Simulation summary

At the DFT (r2SCAN) level, PrRhSn [P-62m, hexagonal] shows a modulus of rigidity (G) of 34.4 GPa, a modulus of elasticity of 93.1 GPa, a Poisson's ratio ν of 0.35, a calculated density of 8.89 g/cm3, a bulk modulus B of 105 GPa and an elastic anisotropy index Aᵁ of 0.47. At the r2SCAN+rVV10 level, thiospinel CuIr2S4 [Fd-3m] shows a modulus of rigidity (G) of 51 GPa and a modulus of elasticity of 135 GPa. At the DFT (r2SCAN) level, Pr<sub>2</sub>NiZn [P2<sub>1</sub>/m, monoclinic] shows a modulus of rigidity (G) of 12 GPa and a modulus of elasticity of 33 GPa. According to DFT (r2SCAN), MgWN2 [R3m] has a modulus of rigidity (G) of 202 GPa and a modulus of elasticity of 486 GPa. At the r2SCAN+rVV10 level, mackinawite (FeS) [P4/nmm, tetragonal] shows a modulus of rigidity (G) of 22.0 GPa, a modulus of elasticity of 54.0 GPa, a Poisson's ratio ν of 0.23, a calculated density of 3.97 g/cm3, a bulk modulus B of 26.4 GPa and an elastic anisotropy index Aᵁ of 2.6. Experimentally, it has a density of 4.3 g/cm³ (mackinawite, natural mineral, minor Ni, calculated from X-ray cell). Experimentally, FeS (P-62c) has a bulk modulus of 82 GPa (300 K, compression data). At the DFT (r2SCAN) level, Sc3Rh4Ga [R-3m] shows a modulus of rigidity (G) of 69.9 GPa, a modulus of elasticity of 183 GPa, a Poisson's ratio ν of 0.31, a calculated density of 8.17 g/cm3, a bulk modulus B of 163 GPa and an elastic anisotropy index Aᵁ of 0.06. According to DFT (r2SCAN), ScTiTa2B8 [Pmmm] has a modulus of rigidity (G) of 251.2 GPa and a modulus of elasticity of 578 GPa. According to DFT (r2SCAN), LaRhF6 [R-3] has a modulus of rigidity (G) of 11.0 GPa, a modulus of elasticity of 27.3 GPa, a Poisson's ratio ν of 0.24, a calculated density of 4.77 g/cm3, a bulk modulus B of 15.8 GPa and an elastic anisotropy index Aᵁ of 11. At the DFT (r2SCAN) level, BaGeSi3O9 [P-6c2] shows a modulus of rigidity (G) of 70.4 GPa, a modulus of elasticity of 180 GPa, a Poisson's ratio ν of 0.28, a calculated density of 4.03 g/cm3, a bulk modulus B of 135 GPa and an elastic anisotropy index Aᵁ of 0.04. According to r2SCAN+rVV10, SbF<sub>5</sub> [C2/c, monoclinic] has a modulus of rigidity (G) of 16.6 GPa, a modulus of elasticity of 39.7 GPa, a Poisson's ratio ν of 0.20, a calculated density of 4.49 g/cm3, a bulk modulus B of 19.1 GPa and an elastic anisotropy index Aᵁ of 2.1. At the DFT (r2SCAN) level, Co<sub>2</sub>WAl [P4/mmm, tetragonal] shows a modulus of rigidity (G) of 129 GPa, a modulus of elasticity of 314 GPa, a Poisson's ratio ν of 0.21, a calculated density of 11 g/cm3, a bulk modulus B of 180 GPa and an elastic anisotropy index Aᵁ of 0.75. According to DFT (r2SCAN), La3Rh2PtSn3 [P-62m] has a modulus of rigidity (G) of 40.8 GPa, a modulus of elasticity of 108 GPa, a Poisson's ratio ν of 0.32, a calculated density of 9.31 g/cm3, a bulk modulus B of 101 GPa and an elastic anisotropy index Aᵁ of 0.08.